Calculated properties

## monoclinic LaMnSe3 in P21/c
HSE06 results
calculated band gap: 0.41 eV

## orthorhombic BaAg2SnTe4 in I222
OFR2 results
calculated band gap: 0.00 eV

## orthorhombic Ta2O5 in Cmmm, 3 GPa
DD-r²SCANH results
calculated band gap: 4.42 eV
measured: Ta2O5 (Amm2) at ambient pressure: band gap 4.0 eV (powder, diffuse reflectance)

## monoclinic La3Au2Al4 in C2/m
r2SCAN results
calculated band gap: 0.00 eV

## monoclinic HfSn2GeO8 in C2/m, keeping the HfTi2GeO8 lattice
PBEsol results
calculated band gap: 2.93 eV

## HfTe2 in R-3m
HSE06+D3(BJ) results
calculated band gap: 0.00 eV

## rhombohedral Ga3B2P3Sb2 in R3m, (11-20) facet, slab thickness = 5.6 Å
HSE06 results
calculated band gap: 0.72 eV

## rhombohedral BaBi2Se4 in R-3m
LDA (VWN) results
calculated band gap: 0.46 eV

## monoclinic FeSe in P2/c
HSE06 results
calculated band gap: 1.01 eV

## monoclinic U2CoS5 in C2/c, (001) biaxial strain, ε_∥ = +4.5%, ε_⊥ = 0
PBEsol results
calculated band gap: 0.00 eV

## tetragonal CaPtFeGe2 in I-4m2, keeping the CaCuFeGe2 lattice
vdW-DF-cx results
calculated band gap: 0.00 eV

## Sr2LuUO6 in Fm-3m
HSE06 results
calculated band gap: 3.74 eV

## layered perovskite RbLaNb2O7 in Imma
an optimally tuned hybrid with spin-orbit coupling results
calculated band gap: 4.04 eV

## monoclinic RbCdNpTe3 in P21/m
HSE06 results
calculated band gap: 1.64 eV

## EuP6N12H4 in Fmm2
r2SCAN results
calculated band gap: 0.95 eV

## Ba4Mo3O10 in P21
r2SCAN results
calculated band gap: 0.19 eV